First-principles data

HSE06 predicts that PrAgPb in P6_3mc, #186 has a thermopower S (undoped, a direction, 300 K) of -14 μV/K, a thermopower S (undoped, a direction, 600 K) of -20 μV/K, a thermopower S (undoped, a direction, 900 K) of -22 μV/K, an intrinsic c-axis thermopower at 300 K of -29 μV/K, an intrinsic c-axis thermopower at 600 K of -50 μV/K and an intrinsic c-axis thermopower at 900 K of -58 μV/K.

r2SCAN+rVV10 predicts that Na2CaNpTe4 in P2/m, #10 has a calculated direct gap Eg^dir of 0.87 eV and a calculated Eg^SOC of 0.73 eV.

r2SCAN gives the LuAgPb (10-10) surface in P-62m, #189 (terminated by a half layer of LuAgPb over Ag) a surface energy of 1.0 J/m².

r2SCAN predicts that CeNiAl in P-62m, #189 has a ⟨V_Bader⟩(Ce) of 20.2 Å^3, a ⟨V_Bader⟩(Ni) of 20.8 Å^3 and a ⟨V_Bader⟩(Al) of 13.7 Å^3.

r2SCAN+rVV10 with HSE06 band edges predicts that trigonal SiO2(01-11) covered by trigonal BaMg2Bi2(0001) has a barrier height for holes going from BaMg2Bi2 to SiO2 of 5.30 eV and a barrier height for electrons going from SiO2 to BaMg2Bi2 of -2.00 eV.

r2SCAN predicts that Y3IrO7 in Cmcm, #63 has a ⟨μ_spin(Ir)⟩ including induced moments of 1.9 μ_B.

HSE06 predicts that As on Al's site in amorphous HfAl2O5 (mean over sites) (remark: this method failed its lab check; a learned potential made the glass) has an E(2+/+) - E_VBM of 2.80 eV, an E_CBM - E(2+/+) of 2.93 eV, an E(+/0) - E_VBM of 1.65 eV, an E_CBM - E(+/0) of 4.08 eV, an E(0/-) - E_VBM of 4.30 eV and an E_CBM - E(0/-) of 1.43 eV.

r2SCAN+rVV10 gives Y8GaSb3Te4 in R-3m a 11 component of the elastic stiffness tensor in Voigt notation of 114 GPa, a 12 component of the elastic stiffness tensor in Voigt notation of 33.1 GPa, a 13 component of the elastic stiffness tensor in Voigt notation of 44.8 GPa, a 33 component of the elastic stiffness tensor in Voigt notation of 98.1 GPa, a 44 component of the elastic stiffness tensor in Voigt notation of 53.1 GPa and a 14 component of the elastic stiffness tensor in Voigt notation of -18.4 GPa.

r2SCAN predicts that Pd3Se2 in C2/c, #15 has a resistivity–mean free path product along the worst axis of 18.4 ×10⁻¹⁶ Ω m².

HSE06 gives KLuS2 in R-3m, #166 a calculated direct gap Eg^dir of 4.26 eV and a calculated Eg^SOC of 3.27 eV. As measured, it has an optical gap of 4.03 eV (at room temperature, by photoluminescence excitation, on Eu-doped single-crystalline platelets).

r2SCAN gives the BeS (100) surface in P4_2/mnm, #136 (terminated by Be over S, from the bulk band edges) a surface EA of 3.0 eV.

r2SCAN+U+rVV10 and HSE06 gives CrSiF6·4H2O in P2_1/c, #14 a centre of the most intense infrared absorption band of 3507 cm⁻¹, an absolute infrared intensity of the most intense band of 2191 km/mol, a ΣI_IR of 13229 km/mol and a highest polar longitudinal optical phonon frequency of 3636 cm⁻¹.

r2SCAN predicts that the (001) surface of Ca2MgWO6 in P21/c (ending in Ca2O2 over 2 O, from the bulk band edges) has a valence band maximum below the vacuum level of 5.4 eV.

r2SCAN+SOC predicts that the Hf2ZnC (001) surface in Cmcm, #63 (film 8.9 angstroms in thickness) (remark: doubtful: it includes the strain energy of another functional's geometry) has a surface energy of 1.9 J/m².

HSE06 predicts that VTe2 in P-6m2, #187 has a calculated band gap of the monolayer of 0.61 eV.

r2SCAN+rVV10 predicts that K3SrCe2S6 in C2/m, #12 has a Sr 4d projected DOS at the Fermi level (states/eV per Sr atom) of 0.011, a Ce 5d projected DOS at the Fermi level (states/eV per Ce atom) of 0.004, a Ce 4f projected DOS at the Fermi level (states/eV per Ce atom) of 5.35 and a S 3p projected DOS at the Fermi level (states/eV per S atom) of 0.004.

r2SCAN gives Co4ZnGe2 in R-3m, #166 a Co 3d projected DOS at the Fermi level (states/eV per Co atom) of 0.60, a Zn 3d projected DOS at the Fermi level (states/eV per Zn atom) of 0.020, a Ge 4s projected DOS at the Fermi level (states/eV per Ge atom) of 0.023 and a Ge 4p projected DOS at the Fermi level (states/eV per Ge atom) of 0.14.

r2SCAN gives MgCd5Se2Te4 in P3m1, #156 a hole effective mass mh* harmonically averaged over directions of 0.318 m_0.

HSE06 predicts that Sc on Hf's site next to interstitial F in monoclinic HfO2 in P21/c (remark: Sc_Hf–F_i can rearrange into a lower defect; F_i can rearrange into a lower defect) has an association energy for (Sc_Hf–F_i)²⁻ formed from Sc_Hf⁻ + F_i⁻ (energy cost of separating the pair) of -0.12 eV.

r2SCAN gives SiO2 in I-42d a density-of-states mass of conduction electrons of 0.55 m_0, an effective DOS Nc (T = 300 K) of 1e+19 cm^-3, a ΔE to next CB of 3.11 eV, an effective mass of a hole (m*h) of 4.3 m_0, a valence-band density-of-states effective mass of 6.6 m_0 and an effective density of states in the valence band at 300 K of 4.3e+20 cm^-3.

r2SCAN+rVV10 gives SrSbAs in Pm, #6 a Sr 4d projected DOS at the Fermi level (states/eV per Sr atom) of 0.006, a Sb 5s projected DOS at the Fermi level (states/eV per Sb atom) of 0.002, a Sb 5p projected DOS at the Fermi level (states/eV per Sb atom) of 0.015, an As 4s projected DOS at the Fermi level (states/eV per As atom) of 0.002 and an As 4p projected DOS at the Fermi level (states/eV per As atom) of 0.015.

r2SCAN predicts that Si5C in P3m1 (-0.8% biaxial strain in the (0001) plane) has an electronic DOS in a window of about ±0.2 eV centered on the Fermi energy of 0.084 states/eV per atom, a total energy per atom referenced to zero strain of 1.516 meV/atom and an average in-plane normal stress (+ tensile, − compressive) of -1.721 GPa.

r2SCAN+rVV10 predicts that Cs3K2AuSb2 in R-3m has an E_hull of 0.0 meV/atom, a crystal binding energy relative to isolated atoms of 2.33 eV per atom, a ρ_calc of 4.76 g/cc and an E_form (SOC) of -0.632 eV per atom.

WC gives the P_O defect in Ba2ZrSnO6 in Fm-3m, #225 (1 out of 24) a calculated largest spacing between adjacent energy levels near the Fermi level of 2.258 eV and a calculated E_LUMO − E_HOMO of 0.000 eV. In experiments on undoped BaZr0.5Sn0.5O3 (alloy, Pm-3m), the band gap is 4.2 eV (UV-vis diffuse reflectance at room temperature).